{"formula": "delafossite AgInO2", "sg": "R-3m, rhombohedral", "case": "under 5 GPa", "xc": "PET-OMAD-S (machine-learned potential)", "volume [Å³ per atom]": 14.1, "measured": "AgInO2 (R-3m) at ambient pressure: volume 14.63 Å³/atom (diffraction)"}
{"formula": "trigonal HgAsO3", "sg": "P-31m, trigonal", "xc": "r²SCAN", "volume [Å³ per atom]": 15.7}
{"formula": "Rb2ZnSiS4", "sg": "C2", "xc": "HSE06", "volume [Å³ per atom]": 28.9}
{"formula": "tetragonal BaCdF4", "sg": "P4/mmm, tetragonal", "xc": "PBEsol", "volume [Å³ per atom]": 16.0}
{"formula": "tetragonal Sr3Sm2Zr4F28", "sg": "I-42m, tetragonal", "xc": "PBE0", "volume [Å³ per atom]": 14.9}
{"formula": "B2 WMo", "xc": "PBE", "volume [Å³ per atom]": 16.0}
{"formula": "Mg3NF3", "sg": "Pm-3m", "case": "+1.2% biaxial strain in the (111) plane", "xc": "PBE", "volume [Å³ per atom]": 11.5, "measured": "unstrained Mg3NF3 (Pm-3m): volume 10.71 Å³/atom (diffraction)"}
{"formula": "trigonal TiVCN", "sg": "P3m1, trigonal", "xc": "PBEsol", "volume [Å³ per atom]": 9.1}
{"formula": "cubic K2TaSbO6", "sg": "Fm-3m, cubic", "xc": "r²SCAN", "volume [Å³ per atom]": 12.6}
{"formula": "D022 TaAl3", "case": "under 9 GPa", "xc": "EAM (force field)", "volume [Å³ per atom]": 15.6, "measured": "TaAl3 (I4/mmm) at ambient pressure: volume 15.75 Å³/atom (293 K, diffraction)"}
{"formula": "filled skutterudite BaOs4Sb12", "xc": "r²SCAN", "volume [Å³ per atom]": 24.4}
{"formula": "cubic BaCd", "sg": "Pm-3m, cubic", "xc": "r²SCAN+rVV10", "volume [Å³ per atom]": 37.0}